DFT results

| compound | space group | system | method | remark | result | experimental value |
|---|---|---|---|---|---|---|
| zinc-blende HgSe | F-43m | - | GGA-PBE | - | formation energy from the elements -0.21 eV per atom | formation enthalpy -10.35 kcal/mol (298 K) |
| Ba2InGaO5 | Cm | under biaxial strain of +1% in the (001) plane | mBJ | - | direction-averaged hole mass mh (harmonic mean) 4.308 m_e | - |
| ScAlO3 | Pna2_1 | - | r²SCAN | - | compression modulus 178 GPa | ScAlO3 (orthorhombic perovskite, Pnma): bulk modulus 232 GPa (298 K) |
| (110) Sr2PtH6 surface | Cmce | 5.1 Å thick film | TASK | - | surface ionization energy 4.48 eV | - |
| ScPd2Sb | Fm-3m | - | r²SCAN | - | mean Bader effective charge QB of Sc 1.61 e; mean Bader effective charge QB of Pd -0.74 e; mean Bader effective charge QB of Sb -0.13 e | - |
| KPuO3Cl | P21/m | - | r²SCAN | - | formation energy from the elements -2.53 eV per atom | - |
| CsMgSbBr6 | P312 | - | LDA | doubtful | direction-averaged hole mass mh (harmonic mean) 4.339 m_e | - |
| Sr2Nb5O9 (001) (P4/mmm) on top of Xe (100) (Fm-3m) | - | - | r²SCAN+rVV10 with HSE06 band edges | this method failed a lab check: a barrier's change between two metals on one substrate | electron Schottky barrier 1.42 eV; hole Schottky barrier 5.55 eV | - |
| BaSrLaBiO6 | Pc | - | r²SCAN | - | principal EFG component Vzz at the Ba site -10.5 ×10²¹ V/m²; asymmetry parameter η of the Ba EFG tensor 0.45; Ba quadrupolar coupling constant CQ (absolute value) 60.0 MHz; maximum barium nuclear quadrupole resonance (NQR) frequency 31.0 MHz; principal EFG component Vzz at the Sr site -2.68 ×10²¹ V/m²; asymmetry parameter η of the Sr EFG tensor 0.90 | - |
| SrCa2Se3 | P-3m1 | Br replacing Se, crystallographic site 1b, atomic coordinates (0, 0, 0.5) | r²SCAN+rVV10 with HSE06 band edges | - | (0/+) level relative to the valence band maximum 2.92 eV; (0/+) level's depth below the conduction band minimum 0.05 eV | - |
| CuV2O6 | P-1 | +2% axial strain in the [001] direction | r²SCAN | - | maximum site-projected spin moment 0.665 μB; energy relative to the unstrained structure 0.993 meV per atom; stress along the uniaxial loading direction (positive for tension) 1.258 GPa | CuV2O6 (P-1): ordered moment 0.72 μB (for Cu, assuming one of two possible magnetic structures, extrapolated to 0 K, by neutron diffraction, on a powder) |
| LuB3C3 | P63/mcm | - | r²SCAN | - | compression modulus 168 GPa | - |